PBEsol+DMFT run on MAX-phase Nb2GaC finished: electronic heat capacity coefficient γ = 4.692 mJ/(mol K²)
PBEsol+DMFT run on CuBiO3 (100) surface in Pnma, film thickness 9.9 Å finished: electronic heat capacity coefficient γ = 7.485 mJ/(mol K²)
PBEsol+DMFT run on RhPtGe in F-43m finished: electronic heat capacity coefficient γ = 2.670 mJ/(mol K²)
PBEsol+DMFT run on ZrNb2C3 in Immm finished: electronic heat capacity coefficient γ = 4.764 mJ/(mol K²)
PBEsol+DMFT run on VB in P21/m finished: electronic heat capacity coefficient γ = 1.774 mJ/(mol K²)
PBEsol+DMFT run on LaPtNi in Imma finished: electronic heat capacity coefficient γ = 3.408 mJ/(mol K²)
PBEsol+DMFT run on LaCoH5 in Immm, at 4 GPa finished: electronic heat capacity coefficient γ = 3.304 mJ/(mol K²)
PBEsol+DMFT run on Mg2RuSn in P63/mmc finished: electronic heat capacity coefficient γ = 6.228 mJ/(mol K²)
PBEsol+DMFT run on RhAu in Fddd finished: electronic heat capacity coefficient γ = 13.054 mJ/(mol K²)
PBEsol+DMFT run on V2Pt3Pd in Cmmm finished: electronic heat capacity coefficient γ = 28.998 mJ/(mol K²)
PBEsol+DMFT run on Ca2MoInN in P4/mmm finished: electronic heat capacity coefficient γ = 51.95 mJ/(mol K²)
PBEsol+DMFT run on VFe3 in Pm-3m finished: electronic heat capacity coefficient γ = 32.636 mJ/(mol K²)
PBEsol+DMFT run on D022 CrNi3 finished: electronic heat capacity coefficient γ = 28.712 mJ/(mol K²)
PBEsol+DMFT run on Rh2AlSi2 in P-3m1 finished: electronic heat capacity coefficient γ = 2.635 mJ/(mol K²)
PBEsol+DMFT run on BaCo6As2 in P4/mmm finished: electronic heat capacity coefficient γ = 119.79 mJ/(mol K²)
PBEsol+DMFT run on MgZnMo2P4 in P-3m1 finished: electronic heat capacity coefficient γ = 2.992 mJ/(mol K²)
PBEsol+DMFT run on Zr2VMnGe2 in P-4m2, (001) surface, 7.1 Å film finished: electronic heat capacity coefficient γ = 20.970 mJ/(mol K²)
PBEsol+DMFT run on Hf3Ti3GeSi2 in P-62m finished: electronic heat capacity coefficient γ = 11.205 mJ/(mol K²)
PBEsol+DMFT run on LaCrB4 in Cmmm finished: electronic heat capacity coefficient γ = 1.164 mJ/(mol K²)
PBEsol+DMFT run on AgCoP in F-43m, cell parameters taken from RhCoP finished: electronic heat capacity coefficient γ = 8.832 mJ/(mol K²)
PBEsol+DMFT run on Ta5Ru in Cmmm finished: electronic heat capacity coefficient γ = 11.076 mJ/(mol K²)
PBEsol+DMFT run on Ba3Ni2O6 in I4/mmm, under biaxial strain of -0.8% in the (100) plane finished: electronic heat capacity coefficient γ = 61.03 mJ/(mol K²)
PBEsol+DMFT run on Ti2CoIn in F-43m finished: electronic heat capacity coefficient γ = 54.24 mJ/(mol K²)
PBEsol+DMFT run on CoNi (001) surface in C2/m, film thickness 7.5 Å finished: electronic heat capacity coefficient γ = 60.58 mJ/(mol K²)
PBEsol+DMFT run on NbW5Ta2 in I4/mmm finished: electronic heat capacity coefficient γ = 9.168 mJ/(mol K²)
PBEsol+DMFT run on Rh3Ni4 (001) surface in I4/mmm, film thickness 12.2 Å finished: electronic heat capacity coefficient γ = 65.415 mJ/(mol K²)
PBEsol+DMFT run on Mn2P in I4/mcm, [001]–[110] shear strain: +2.4% finished: electronic heat capacity coefficient γ = 15.375 mJ/(mol K²); vs observed: unstrained Mn2P (P-62m): Sommerfeld coefficient 23.7 mJ/(mol K²) (by adiabatic calorimetry)
PBEsol+DMFT run on fct CoPt, +1% strain applied along the [001] axis finished: electronic heat capacity coefficient γ = 45.90 mJ/(mol K²)
PBEsol+DMFT run on W4Ni in I4/m finished: electronic heat capacity coefficient γ = 10.135 mJ/(mol K²)
PBEsol+DMFT run on CuVO3 in Im-3 finished: electronic heat capacity coefficient γ = 26.725 mJ/(mol K²)
PBEsol+DMFT run on ZrCoSi in P63mc finished: electronic heat capacity coefficient γ = 7.026 mJ/(mol K²)
PBEsol+DMFT run on YFe2GeP in I4mm, +2.4% strain applied along the [110] axis finished: electronic heat capacity coefficient γ = 7.605 mJ/(mol K²)